Calculated properties

| formula | space group | theory | incompressibility [GPa] | measured |
|---|---|---|---|---|
| YLiSTe | R-3m | PBEsol | 50 | - |
| Ba₃Hg₁₀In | Immm | r2SCAN | 36 | - |
| CsNaSn₂Sb₂ | P3m1 | r²SCAN+rVV10 | 26 | - |
| MnTiVSe2S2 | Cm | r2SCAN | 63 | - |
| V₇Ni | I4/mmm | r2SCAN | 194 | - |
| ErCrTeO₆ | P-31c | r²SCAN+U | 169 | - |
| In₂PSb | Ima2 | PET-MAD-S 1.6 (machine-learned potential) | 52 | - |
| CdZn₄Te₅ | I-4 | r2SCAN | 48 | - |
| beta-La₂WO₆ | - | r2SCAN | 130 | - |
| PtCo3Al4 | P4/mmm | PET-OMat-S (machine-learned potential) | 177 | - |
| Ga₃Te₄ | P-43m | r²SCAN+rVV10 | 29 | - |
| FeAl2O4 | Fd-3m | r²SCAN+D4 | 211 | bulk modulus = 210.3 GPa (single crystal, MHz ultrasonics) |
| Y₄Zn₅Ge₆ | Cmc2₁ | r2SCAN | 83 | - |
| Ti4PdIn | P4/mmm | r2SCAN | 128 | - |
| MgZn₂Te₃ | Cc | r²SCAN+rVV10 | 47 | - |
| LiMgSb | P42/mmc | r²SCAN+rVV10 | 40 | - |